Simulation summary

Crystal & Symmetry & System & Functional & Remark & Result & measured \\
\hline
LiCl₂ & P1̄, #2 & - & r2SCAN+rVV10 & - & nearest neighbours (Cl–Cl) 2.04 Å; nearest neighbours (Li–Cl) 2.38 Å & - \\
Rb₃Ti₃O(PO₄)₃(P₂O₇) & Pca2₁, #29 & based on the r2SCAN crystal structure & B3LYP & - & calculated least direct gap 4.65 eV & band gap = 3.54 eV (orthorhombic, UV-Vis diffuse reflectance) \\
SrSmCuS3 & Pnma & - & r2SCAN meta-GGA & - & electron mass (along b) 0.37 m_e; electron mass (along c) 1.0 m_e; electron mass (along a) 1.0 m_e & - \\
(101) ThCr2Si2-type LaCo₂P₂ surface & - & top layer P, then Co & r2SCAN meta-GGA & - & work function 4.52 eV & - \\
Cu3N & Pm-3m & Ti substituting for Cu, 1 in 24 & r2SCAN meta-GGA & doubtful & substitution energy -0.46 eV & - \\
PrNd₄N₅ & I4, #79 & - & r2SCAN shifted to the HSE06 gap & - & refractive index at long wavelengths 3.43; electronic permittivity 11.8; refractive index at 589 nm 2.88; birefringence at long wavelengths 0.453; birefringence at 589 nm 0.193; onset of direct absorption at 1 per μm 0.71 eV & - \\
W₂Ru & Cmcm, #63 & - & MS-B86bl & - & calculated band gap 0.00 eV & - \\
FePt2Zn & P4/mmm & +1.2% biaxial strain in the (001) plane & DFT-LDA & - & mean in-plane stress, positive in tension 3.076 GPa & - \\
Cd2SSe & I41/amd & (110) surface, 7.8 Å film & optB86b-vdW & - & surface electron affinity 5.14 eV & - \\
C₃H₁₂AlN & R3m, #160 & - & HSE06+D3 & - & volume 9.4 Å³/atom & - \\
ZnIn₂Te₃Se & P1, #1 & Mg_In, 1a site (0.48, 0.52, 1.0), most favorable growth conditions for the defect & r2SCAN+rVV10 with HSE06 band edges & - & formation energy with Fermi level at valence band top (charge 0) 1.44 eV; formation energy with Fermi level at valence band top (charge -1) 1.48 eV & - \\
krutaite (copper diselenide) & - & neutral v_Cu, Cu-rich chemical potentials & r2SCAN meta-GGA & - & unrelaxed formation energy 1.00 eV; change of net moment 0.0 μB & - \\
NaLi2Mg2SbO6 & C2/m & - & r2SCAN+SOC & - & r2SCAN gap with the coupling 4.47 eV & - \\
CaMg₂Ti₂O₇ & Cmc2₁, #36 & - & r2SCAN meta-GGA & - & isochoric specific heat at 298 K 0.764 J/(g K) & - \\
germanium diselenide (GeSe₂) & Fdd2, #43 & (100) plane strained biaxially by +1.2% & DFT (PBEsol) & - & volume 29.2 Å³/atom & - \\
Ag₂GeS₃ & Cc, #9 & - & r2SCAN+rVV10 & - & density 5.07 g/cm³; energy above competing phases -6 meV/atom; cohesive energy 3.56 eV/atom & Ag2GeS3 (orthorhombic, Cmc21): density = 4.82 g/cm³ (experimental) \\
C₁₂H₂₄Ba₂Cl₂N₄NiO₁₈ & P1̄, #2 & - & r2SCAN+U+rVV10 & - & mean Bader basin volume (Cl) 34.0 Å³ & - \\
ordered Ta₀.₈Nb₀.₂Rh & P4/mmm, #123 & - & r2SCAN meta-GGA & - & permittivity at 633 nm (ε1) 7.6; permittivity at 633 nm (ε2) 29 & - \\
Cs₂NbF₇ & C2/c, #15 & - & r2SCAN meta-GGA & - & field gradient Vzz (Cs) 6.86 ×10²¹ V/m²; field gradient's asymmetry (Cs) 0.68; quadrupole coupling size (Cs) 0.569 MHz; highest NQR line (Cs) 0.116 MHz; field gradient Vzz (Nb) -7.72 ×10²¹ V/m²; field gradient's asymmetry (Nb) 0.90 & - \\
Tl₄Ho₃PuS₈ & R3̄m, #166 & - & r2SCAN+rVV10 & - & net moment without 4f moments 0.00 μB per formula unit & - \\
Np(PO₄)F₂ & Pmmn, #59 & - & r2SCAN+rVV10 & - & formation energy -2.95 eV/atom & - \\
Nb6Mo5Ru & Immm & - & r2SCAN meta-GGA & - & interband ε2 (3 eV) 22; interband ε2 (5 eV) 20 & - \\
Ca₄N₂HI & R3̄m, #166 & - & DFT (PBEsol) & - & lowest optical phonon at the zone centre (negative if imaginary) 64.93 cm⁻¹; mean electronic relative permittivity 5.723; long-wavelength refractive index (mean over directions) 2.392; birefringence (extraordinary less ordinary index) -0.011 & - \\
CuNi2TeO6 & P1 & - & r2SCAN+U and HSE06 & signs depend on the cell's orientation & piezoelectric stress coefficient (e31) -0.14 C/m²; piezoelectric stress coefficient (e32) 0.01 C/m²; piezoelectric stress coefficient (e33) -0.19 C/m²; piezoelectric stress coefficient (e34) -0.64 C/m²; piezoelectric stress coefficient (e35) 0.13 C/m²; piezoelectric stress coefficient (e36) -0.06 C/m² & - \\